Laboratory data

Fe2Lu (MgCu2 type, Fd-3m, 24 atoms per cell) | measured | unit cell volume 375.6 Å³
Ca2NCl (R-3m, hexagonal axes, 12 atoms per cell) | measured | unit cell volume 229.4 Å³
Fe3P4O14 (Pnma, Z = 4, 293 K, diffraction) | measured | unit cell volume 1114 Å³
CrN (rock salt (B1), Fm-3m, Z = 4, powder, varies with formation temperature, X-ray diffraction) | measured | unit cell volume 71.37 Å³
Li2SiF6 (hexagonal, P321, Z = 3) | measured | unit cell volume 266.8 Å³
Yb5Ag3 (I4/mcm, 32 atoms per cell, diffraction) | measured | unit cell volume 938.6 Å³
NpCo2Si2 (ThCr2Si2 type, I4/mmm, Z = 2) | measured | unit cell volume 146.3 Å³
FeSe (anti-B10 (anti-PbO type), tetragonal, P4/nmm, Z = 2, FeSex, x between 0.8 and 1.0) | measured | unit cell volume 78.46 Å³
VB2 (P6/mmm, 3 atoms per cell, powder, 300 K, X-ray diffraction) | measured | unit cell volume 23.76 Å³
Co2NbSn (AlCu2Mn type, Fm-3m, Z = 4, powder) | measured | unit cell volume 232.2 Å³
CeRhAl4Si2 (tetragonal, EuIrAl4Si2-type, P4/mmm, Z = 1, powder XRD) | measured | unit cell volume 143.5 Å³
Ag (fcc, Fm-3m, 4 atoms per cell, 293 K) | measured | unit cell volume 67.79 Å³
SrZrSi2O7 (P21/c, 44 atoms per cell, 295 K, diffraction) | measured | unit cell volume 584.5 Å³
Cu2H2C2N3Cl2 (Imma, Z = 4, 293 K, diffraction) | measured | unit cell volume 582.6 Å³
DyCuGe (P63mc, Z = 2, polycrystal, 300 K, powder XRD) | measured | unit cell volume 111.3 Å³
Rb2SiF6 (Fm-3m, Z = 4, powder, Debye-Scherrer X-ray diffraction) | measured | unit cell volume 601.2 Å³